Computed values

Q: What does r2SCAN+rVV10 give for monoclinic K₃InNp₂S₆ (#12)?
A: The calculated energy gap is 0.24 eV.

Q: What does hybrid DFT (HSE06) give for orthorhombic ErTeI (#59) (remark: 4f levels left out)?
A: The calculated energy gap is 1.99 eV.

Task: estimate the DFT (r2SCAN) result for tetragonal Rh₂CrGe (#123).
Answer: calculated energy gap 0.00 eV

Task: estimate the DD-RSH-CAM with spin-orbit coupling result for orthorhombic Rb₂Se₅ (#19).
Answer: calculated energy gap 2.09 eV

Q: What does DFT (r2SCAN) give for tetragonal HfNb₄N (#129)?
A: The calculated energy gap is 0.00 eV.

Q: What does hybrid DFT (HSE06) give for orthorhombic La₃IrSi₂ (#62)?
A: The calculated energy gap is 0.00 eV.

Q: What does SOGGA give for a (100) slab of tetragonal MgLaPd₂Zn (#119) (d_slab = 6.0 Å)?
A: The calculated energy gap is 0.00 eV.

Q: What does hybrid DFT (HSE06) give for MgRh2Si2 (I4/mmm)?
A: The calculated energy gap is 0.00 eV.

Task: estimate the hybrid DFT (HSE06) result for tetragonal Ag₂PbSiO₄ (#82) (P = 8 GPa).
Answer: calculated energy gap 2.50 eV

Task: estimate the DD-RSH-CAM with spin-orbit coupling result for monoclinic TaNCl₂ (#12).
Answer: calculated energy gap 3.98 eV

Q: What does hybrid DFT (HSE06) give for rhombohedral Cs₂K₂HgBi₂ (#166)?
A: The calculated energy gap is 0.91 eV.

Q: What does hybrid DFT (HSE06) give for hexagonal GeNb₃S₆ (#182)?
A: The calculated energy gap is 0.00 eV.

Task: estimate the hybrid DFT (HSE06) result for HgCdSe2 (I-42d).
Answer: calculated energy gap 0.67 eV

Q: What does hybrid DFT (HSE06) give for Sr3SiO5 (P4/ncc)?
A: The calculated energy gap is 5.56 eV.

Task: estimate the hybrid DFT (HSE06) result for trigonal MgSnF₆ (#149).
Answer: calculated energy gap 7.60 eV

When BaIn2O4 (P21/c) is measured, the band gap is 2.8 eV (monoclinic, powder, diffuse reflectance).
Q: What does DFT (r2SCAN) give for BaIn2O4 (P21/c)?
A: The calculated energy gap is 1.86 eV.

Experimentally, Ga0.5Al1.5O3 (alloy, R-3c) has a band gap of 7.88 eV (film, XPS energy-loss onset).
Task: estimate the hybrid DFT (HSE06) result for triclinic ordered Ga₀.₅Al₁.₅O₃ (#2).
Answer: calculated energy gap 5.77 eV

Task: estimate the hybrid DFT (HSE06) result for triclinic ordered Sr₀.₅Ca₀.₅Ta₁.₅Nb₀.₅Si₄O₁₄ (#1).
Answer: calculated energy gap 5.45 eV

Task: estimate the hybrid DFT (HSE06) result for trigonal Sr₂In₂S₅ (#164).
Answer: calculated energy gap 1.39 eV

Q: What does DFT (r2SCAN) give for tetragonal Ca₂AgAu₇ (#115)?
A: The calculated energy gap is 0.00 eV.

Task: estimate the hybrid DFT (HSE06) result for orthorhombic CaY₂O₄ (#63).
Answer: calculated energy gap 4.72 eV

As measured, KAg2PS4 (I-42m) has an optical gap of 2.92 eV (at an unstated temperature, from a Tauc plot).
Q: What does r2SCANh give for tetragonal KAg₂PS₄ (#121) (structure from r2SCAN relaxation)?
A: The calculated energy gap is 2.25 eV.

Q: What does hybrid DFT (HSE06) give for tetragonal BaSr₄Au₂O₈ (#139)?
A: The calculated energy gap is 3.02 eV.

Task: estimate the hybrid DFT (HSE06) result for monoclinic Li₂LaInTe₄ (#10).
Answer: calculated energy gap 0.54 eV